First-principles data

Calculations on rhombohedral tetraaluminium tricarbide (R-3m, #166) (P = 4 GPa) with PBEsol on HSE06 bands + SOC (remark: doubtful) yield a μh along c at 300 K of 10.64 cm² V⁻¹ s⁻¹. With r2SCAN+rVV10 with independent particles and r2SCAN+rVV10's gap, where absorption reaches 1 per μm, we obtain for SrCaSi (Pnma) (remark: by direct transitions alone, 0.06 eV above the indirect gap) a threshold energy hν for an absorption coefficient of 1 per micron of 0.72 eV. Calculations on dipotassium peroxide (KO) (P-62m, #189) with DFT (PBE) yield a net spin moment of 0.00 Bohr magnetons per atom. Calculations on fluorite-type mercury difluoride (P = 3 GPa) with DFT (PBEsol) yield a calculated Eg of 0.76 eV. Calculations on SnHfO4 (F-43m, #216) with HSE03 yield a calculated Eg of 5.21 eV. Calculations on ZrAuAl (P63/mmc, #194) with DFT (r2SCAN) yield a density ρ of 9.44 g/cm3, a ΔE vs. competing phases of 13 meV/atom, a cohesive energy per atom of 4.91 eV atom⁻¹ and a N(EF) of 0.56 per eV per atom. With PBEsol+DMFT at 600 K with a fixed double counting, we obtain for LaCu3Ga4O12 (C2/m, #12) (double counting: fixed, kelvin: 600) a minimum of the magnetic-ion character at the VBM and at the CBM (DMFT, 0 if gapless or if the gap is set by a wide band) of 0.0 %. With DFT (r2SCAN), we obtain for HfCrSi (Pnma, #62) a maximum local magnetic moment of 2.52 Bohr magnetons, a net magnetization of 0.00 T, a Fermi-level spin polarization magnitude of 0.0 % and a lowest energy among non-FM spin configurations, referenced to FM of -220 meV per magnetic atom. With hybrid DFT (HSE06), we obtain for KNa2VO4 (I-42m) a calculated minimum vertical gap between the valence and conduction bands of 5.55 eV. Calculations on RuB2P6 (P1) with hybrid DFT (HSE06) yield a calculated minimum vertical gap between the valence and conduction bands of 2.06 eV. With DFT (r2SCAN), we obtain for trisodium orthovanadate (Na3VO4) (P21, #4) an E_form of -2.33 eV atom⁻¹. In the lab, Na3VO4 (phase not stated) shows a formation enthalpy of -1768 kJ/mol (298 K). With r2SCAN+D4, we obtain for Li3ZnNCl2 (R3m, #160) an E_form of -1.32 eV atom⁻¹. Calculations on KSbBr2Cl2 (P2/c, #13) with hybrid DFT (HSE06) yield a calculated minimum vertical gap between the valence and conduction bands of 3.77 eV. With PET-OMAD-S (machine-learned potential), we obtain for Mg8SiGe3 (Pm-3m, #221) a polycrystalline shear modulus in the Voigt-Reuss-Hill approximation of 37.16 GPa, a modulus of elasticity (Hill average) of 89.33 GPa, a highest Γ-point phonon frequency of the simulation cell of 313.7 cm^-1, an energy of mixing ΔE_mix (reference states: Mg2Si and Mg2Ge, both in space group Fm-3m) of 0.353 meV/atom, a Poisson's ratio (Voigt–Reuss–Hill average) of 0.202 and a polycrystalline longitudinal elastic wave velocity vl of 5.902 km s⁻¹. With DFT (r2SCAN), we obtain for Mn4Ni3Pt (I4/mmm, #139) a net spin moment of 0.00 Bohr magnetons per atom. Calculations on VWCN (R3m, #160) with PET-MAD-S 1.6 (machine-learned potential) yield a C44 of 122.1 GPa, a Poisson's ratio (Voigt–Reuss–Hill average) of 0.311, a polycrystalline longitudinal elastic wave velocity vl of 6.214 km s⁻¹, a S-wave velocity of the polycrystalline material of 3.251 km s⁻¹ and a Debye characteristic temperature from elastic data of 508.0 K. Calculations on GaAlN2 (P4/mmm, #123) ((001) plane strained biaxially by -2.4%) with DFT (PBEsol) yield an a of 2.856 Å, a unit cell dimension c of 4.233 Å, a density ρ of 5.998 g/cm3, a mean nearest-neighbour distance of 2.019 Å, a shortest Ga nearest-neighbour distance of 2.019 Å and a longest center-to-vertex distance in the Ga coordination polyhedron of 2.117 Å. With HSE06, with the vacuum from r2SCAN+rVV10, we obtain for matlockite-type bismuthyl iodide (001) a surface HSE06-calculated ionization energy (IE) of 6.85 eV and a HSE06 electron affinity of the most stable surface of 4.42 eV. Calculations on LuSeS2 (Cmcm, #63) with vdW-DF3-opt2 yield a density ρ of 6.66 g/cm3, a ΔE vs. competing phases of 41 meV/atom and a N(EF) of 0.16 per eV per atom. With DFT (PBEsol), we obtain for RbVSe2 (Fddd, #70) a density ρ of 4.19 g/cm3 and a N(EF) of 0.64 per eV per atom. With a study of an altermagnet's splitting in HSE06 (with r2SCAN's k-mesh correction), we obtain for Ca5V4O9 (I4/mmm, #139) (remark: from a coarse k-mesh) an average altermagnetic spin splitting (HSE06) of 0.013 eV. With HSE06@PBE, we obtain for K2Zn3P2Br2 (Ima2, #46) (+4.5% [001]/[100] shear strain) a calculated lowest direct bandgap of 3.059 eV. Calculations on Sc2BeZn (Fm-3m) with isotropic Eliashberg theory in PBEsol yield an isotropic Migdal–Eliashberg critical temperature of 0.3 K. With hybrid DFT (HSE06), we obtain for RbK5O3 (R-3m, #166) a calculated minimum vertical gap between the valence and conduction bands of 2.18 eV. With DFT (r2SCAN), we obtain for KLa5Ti5O18 (R3, #146) a static k value of 89.5. Calculations on magnesium carbodiimide (MgCN2) (R-3m, #166) with DFT (PBEsol) yield a lowest Γ-point phonon frequency excluding acoustic modes (imaginary reported as negative) of 257.2 cm^-1, a lattice contribution to the thermal conductivity normal to the c axis at 300 K of 22.20 W/mK and an average κL at 300 K (isotopically pure) of 24.55 W/mK. With DFT (r2SCAN), we obtain for Ca2V3S5 (P42/m, #84) a maximum local magnetic moment of 2.46 Bohr magnetons, a net magnetization of 0.00 T and a lowest energy among non-FM spin configurations, referenced to FM of -84.9 meV per magnetic atom. Calculations on TiHfCN (P4/mmm, #123) with PW91 yield a N(E) within ~0.2 eV of EF of 0.281 states/eV per atom and an average band velocity magnitude at EF of 6.867 10⁵ m/s. With DFT (r2SCAN), we obtain for dilithium carbonate (Li2CO3) (C2, #5) a bulk modulus of 41 GPa. In experiments on Li2CO3 (C2/c), the bulk modulus is 31.5 GPa (powder, high-pressure neutron diffraction). With r2SCAN+rVV10, we obtain for KNi2CrO6 (P-31m, #162) a calculated minimum vertical gap between the valence and conduction bands of 0.79 eV. Calculations on HfOsSi (P-62m, #189) with r2SCAN with spin-orbit coupling yield a Fermi-surface-averaged spin splitting in r²SCAN of 80 meV. Calculations on MnVF6 (R-3, #148) with DFT (PBE) yield a density ρ of 3.18 g/cm3, a ΔE vs. competing phases of -19 meV/atom and a cohesive energy per atom of 4.71 eV atom⁻¹.